AlSnO3 (space group P-31m) was studied in r²SCAN, where its a-axis lattice constant equals 4.971 Å, its lattice parameter c equals 6.459 Å, its theoretical density equals 4.654 g/cc and its average distance from each atom to its closest neighbor equals 1.912 Å.

Experimentally, MgIn (P4/mmm) has a volume of 23.03 Å³/atom (diffraction). MgIn (space group Pmma) was studied in r²SCAN, where its volume equals 23 Å^3/atom.

Cd2OS (space group P3m1) (P = 0.5 GPa) was studied in LDA, where its lowest zone-center optical phonon frequency (negative if imaginary) equals 35.46 cm^-1.

Within PBEsol, NiAg (space group Pmma) (spins alternating (100) planes) (remark: doubtful) is found to have a density of states within about 0.4 eV of the Fermi energy of 1.518 states/eV per atom and a maximum atom-resolved spin moment of 0.285 μB.

When PbBr2 (Pnma) is measured, the refractive index is 2.53 (white light). orthorhombic PbBr2 was studied in r2SCAN and r2SCAN+rVV10, where its ε_∞ equals 5.56, its ionic permittivity equals 26.1, its refractive index n equals 2.36, its optical anisotropy Δn equals 0.104, its normal-incidence reflectance below the band gap equals 0.164 and its electronic polarizability equals 13.0 Å³ per formula unit.

NbRhGa (space group P-62m) was studied in r²SCAN, where its formation energy from the elements equals -0.6 eV/atom.

Within PBEsol, cubic RbMnCl3 is found to have a B_0 of 38 GPa.

Within r2SCAN+D3(BJ), In substituting for Ge in Y2GeMoO8 (space group I-4) (1 in 4) is found to have a net spin magnetisation per cell of 1 μB and a maximum atom-resolved spin moment of 0.131 μB.

Within r2SCAN+rVV10, Y2Sb2O (space group C2/m) is found to have an interband ε_2 averaged over 800–2500 nm of 6.8.

Within r2SCAN+rVV10, Ca5Al2Bi6 (120) (space group Pbam) (outermost layer Ca, subsurface CaBi) is found to have a workfunction of 3.5 eV.

Within HSEsol, a substitutional Re impurity at the vanadium site in α-V2O5 (space group Pmmn) (sublattice concentration 1/8) is found to have a calculated energy gap between occupied and unoccupied states of 1.344 eV, a net spin magnetisation per cell of 2 μB and a maximum atom-resolved spin moment of 0.734 μB.

Within r2SCAN+rVV10, NaCoAs (space group P4/nmm) is found to have a volume of 17 Å^3/atom.

Within r2SCAN+SOC, the (010) surface of Ca2YAu2AgIn3 (space group Amm2) (20.3 Å film) (remark: doubtful) is found to have a density of states within about 0.2 eV of the Fermi energy of 0.516 states/eV per atom.

Within r2SCAN+rVV10 with HSE06 band edges, TiSi2 (111) (Fddd)/ZnSb2O6 (100) (remark: this method failed a lab check: a barrier's change between two metals on one substrate) is found to have an n-type Schottky barrier of -0.523 eV and a p-type Schottky barrier of 3.34 eV.

MgHf3N4 (space group Pm-3m) was studied in PET-MAD-S 1.6 (machine-learned potential), where its lowest zone-center optical phonon frequency (negative if imaginary) equals 140.1 cm^-1.

Within r2SCAN+rVV10, the (103) surface of ZrTa2C2 (space group Immm) is found to have a specific surface energy of 2.5 J/m^2.

Within r2SCAN+rVV10, melt-quenched amorphous Ge0.32Te0.24Se0.25S0.19 (remark: a learned potential made the glass; this method failed its lab check; its conductivities tend to be low) is found to have a 600 K thermal conductivity by the Allen-Feldman (AF) method of 0.139 W/m·K.

Within DD-RSH-CAM, Zr on Pr's site in NaPr(SeO4)2 (space group P-1) (remark: 4f levels left out) is found to have a (+1/−1) transition level above the valence band of 5.17 eV and a (+1/−1) transition level below the conduction band of 3.28 eV.

Within r²SCAN, ScSi on Si (100), with segregated Se is found to have a specific interfacial energy of 0.77 J/m^2.

Within r²SCAN, RbTlGe2Cl6 (space group R3) (remark: doubtful: it relaxed to a cell whose proportions differ from the given one's by over 8%) is found to have a volume of 31 Å^3/atom.

Within HSE06, Cd4Bi6O13 (space group Amm2) (on the lattice of Ca4Bi6O13) is found to have a calculated band-gap energy of 2.9 eV.

Within r²SCAN, Sr3Rh7Zn2 (space group R-3m) is found to have a second-order elastic constant C11 of 188 GPa, a second-order elastic constant C12 of 96.9 GPa, a second-order elastic constant C13 of 84.4 GPa, a second-order elastic constant C33 of 212 GPa, a second-order elastic constant C44 of 44.3 GPa and a second-order elastic constant C14 of 7.9 GPa.

ZrSeS (space group P3m1) was studied in r2SCAN + SOC (remark: The undoped crystal's own electrons and holes change the coefficient by 10 μV/K or more up to 10¹⁹ per cm³ at 900 K, and the second set's often at heavier doping and lower temperature too. Those values hang on the gap, and on giving electrons and holes the same relaxation time. r2SCAN usually makes a gap too narrow. HSE06 gives these bands a gap of 1.19 eV), where its electrical conductivity per relaxation time σ/τ of the undoped material at 600 K equals 0.0040 ×10¹⁸ per Ω m s and its electrical conductivity per relaxation time σ/τ of the undoped material at 900 K equals 0.11 ×10¹⁸ per Ω m s.

BaIrZn2Al (space group P4/mmm) was studied in r²SCAN, where its resistivity–mean free path product along the worst axis equals 37.0 ×10⁻¹⁶ Ω m².